Tables give the first ionization energy of europium as 5.67 eV.

The element cobalt has a first ionization energy of 7.88 eV.